crystal, space group, system, method, remark, result, experiment
Ba3SnN, Cmcm, -, "a learned potential, on a structure that the potential relaxed and DFT didn't", -, "mean atomic volume of the structure optimised with a machine-learned potential and not with DFT 32.57 Å³ per atom; formation energy from a machine-learning potential on its own relaxed structure without DFT relaxation -0.593 eV atom⁻¹; MLIP energy above competing phases (MLIP-relaxed structure, no DFT relaxation) 86 meV per atom", -
CaBiO2Br, P21/m, -, r2SCAN+rVV10, -, calculated density 5.80 g cm⁻³; E_coh 4.55 eV atom⁻¹, -
Mg8PbGe3, Pm-3m, -, DFT (PBEsol), -, Voigt–Reuss–Hill shear modulus 37.27 GPa; E_VRH 89.28 GPa; highest Γ-point phonon frequency of the simulation cell 319.6 cm^-1; energy relative to the composition-weighted average of Mg2Pb and Mg2Ge in their Fm-3m forms 16.9 meV per atom; ν_VRH 0.198; aggregate compressional wave velocity VP 5.112 km/s, -
Zr2Pd, I4/mcm, -, r2SCAN meta-GGA, -, net spin moment 0.00 μB/atom, -
Zn3BeTe4, I-42m, -, r2SCAN+rVV10, without LO-TO splitting, highest Γ-point phonon frequency 437 cm^-1, -
CuInBr4, P-42c, -, HSE06 hybrid DFT, -, calculated minimum vertical gap between the valence and conduction bands 2.57 eV, -
Sr2Ca4N3, C2/m, -, r2SCAN+rVV10, -, calculated density 2.70 g cm⁻³; E_compound − E_competing phases 21 meV per atom; E_coh 3.86 eV atom⁻¹; density of states at the Fermi level 0.26 per eV per atom, -
Ag2CuSn, I-4m2, -, DFT (PBEsol), -, lowest zone-center optical phonon frequency (negative if imaginary) 89.70 cm^-1; phonon-limited basal-plane resistivity at room temperature 8.191 μΩ-cm; phonon-limited electrical resistivity ρc at room temperature 13.61 μΩ-cm; electron-phonon coupling constant λ 0.333; electronic mean free path at room temperature 13.72 nm, -
rutile MgF2, P42/mnm, at 5 GPa, HSE06@PBE, -, calculated minimum direct energy gap 9.739 eV, MgF2 (P42/mnm) at ambient pressure: band gap 12.4 eV (reflectance)
InGaAlP3, Cm, "(010) surface plane, 5.9 Å film", DFT (PBE), doubtful: it includes the strain energy of another functional's geometry, surface energy γ 0.77 J m-2, -
SiI, P63/mmc, -, vdW-DF3-opt2, -, net spin moment 0.00 μB/atom, -
AlAsTe3, P21/m, -, HSE06 hybrid DFT, -, calculated minimum vertical gap between the valence and conduction bands 1.32 eV, -
HfSnS2Se2, Pm, "two-dimensional (2D) nanosheet, 1 layer", PET-OMat-S+D3(BJ) (machine-learned potential), -, cleaving energy 0.34 J m-2, -
B1 TiC, -, -, DFT (PBEsol), -, atomic volume 9.9 Å³ per atom, volume 10.13 Å³/atom (diffraction)
CdBr2, -, "two-dimensional (2D) nanosheet, two layers, turned 180°, Br over a deeper Br", r2SCAN+D3(BJ), -, conduction band minimum below the vacuum level 3.84 eV, -
Cu15Si4-type Li15Ge4, -, -, r2SCAN meta-GGA, -, "hyperbolic bandwidth 0.00 eV; CIE 1976 a,b chroma 7; color coordinate L* 71; a* (CIE 1976 L*a*b*) -6; b* 3; minimum plasma energy over polarizations 1.69 eV", -
β-HfNBr, -, "two-dimensional (2D) nanosheet, 1 layer", PBE+D3(BJ), -, cleaving energy 0.31 J m-2, -
TiZn3, Fm-3m, -, DFT (PBEsol), doubtful, calculated density 7.160 g cm⁻³, -
MgGeN2, P3m1, -0.75% biaxial strain in the (0001) plane, DFT (PBEsol), -, cell length a 3.185 Å; unit-cell edge length c 5.394 Å; calculated density 4.379 g cm⁻³; average nearest-neighbor distance 1.871 Å; shortest bond length from Mg to its first coordination sphere 1.980 Å; longest center-to-vertex distance in the Mg coordination polyhedron 2.150 Å, "unstrained MgGeN2 (Pna21): density 4.41 g/cm³ (X-ray density, X-ray powder diffraction)"
ordered Rb0.5K0.5F, P4/mmm, -, rSCAN, doubtful, directionally averaged hole effective mass (harmonic mean) 2.462 m_0, -
ordered In0.25Ga0.75N, P3m1, -, RPBE, -, calculated minimum direct energy gap 0.901 eV, "In0.25Ga0.75N (alloy, P63mc): band gap 2.55 eV (film, 105 nm, 295 K, optical transmission)"
Ni6Sn2Si, P-62m, -, r2SCAN meta-GGA, -, heat of formation -0.23 eV atom⁻¹, -
ZrTaSi2, P4/mmm, -, DFT (PBEsol), -, lowest zone-center optical phonon frequency (negative if imaginary) 84.75 cm^-1; phonon-limited basal-plane resistivity at room temperature 46.50 μΩ-cm; phonon-limited electrical resistivity ρc at room temperature 42.27 μΩ-cm; electron-phonon coupling constant λ 0.720; electronic mean free path at room temperature 3.209 nm, -
Li2CaS2, P-3m1, -, HSE06 hybrid DFT, -, calculated minimum vertical gap between the valence and conduction bands 5.21 eV, -
Fe2Co2PtNi, P4/mmm, "(110) surface plane, 4.1 Å film", DFT (PBEsol), doubtful, DOS spin polarization near EF -51.47 %, -
TlPaOBr4, C2/m, -, r2SCAN+rVV10, -, highest zone-centre vibrational wavenumber excluding the longitudinal-optical (LO) shift 425 cm^-1; Raman shift of the strongest line from 120 to 400 cm⁻¹ 193 cm^-1; Raman scattering efficiency of the strongest peak in the 120–400 cm⁻¹ range 597.7 10⁻⁹ per cm and steradian; differential Raman cross-section per unit volume summed over all non-LO lines between 120 and 400 cm⁻¹ 599.6 10⁻⁹ per cm and steradian; area of the most intense Raman band in the 120–400 cm⁻¹ range as a percentage of the full-spectrum area 36 %, -
Cs2PbNiCl6, Fm-3m, -, r2SCAN+rVV10, -, largest atomic magnetic moment 1.57 Bohr magnetons; μ0M 0.00 T; energy gain of the FM state over the most stable alternative spin configuration -26 meV per magnetic atom, -
NaAl2Ge, Cmcm, -, r2SCAN meta-GGA, -, √⟨v_F²⟩ 7.00 10⁵ m/s; intermediate-to-minimum plasma frequency ratio 3.5, -
Li2PtAl, F-43m, -, PBEsol with the coupling to phonons, -, electronic heat capacity coefficient γel 4.47 mJ/(mol K²), -
β-MgCl2, -, "two-dimensional (2D) nanosheet, 1 layer", PBE+D3(BJ), -, cleaving energy 0.20 J m-2, -
Na5Mn4O10, P1, -, r2SCAN+U, -, heat of formation -1.89 eV atom⁻¹, -
RbSm5Te8, C2/m, -, DFT (PBE), -, heat of formation -1.41 eV atom⁻¹, -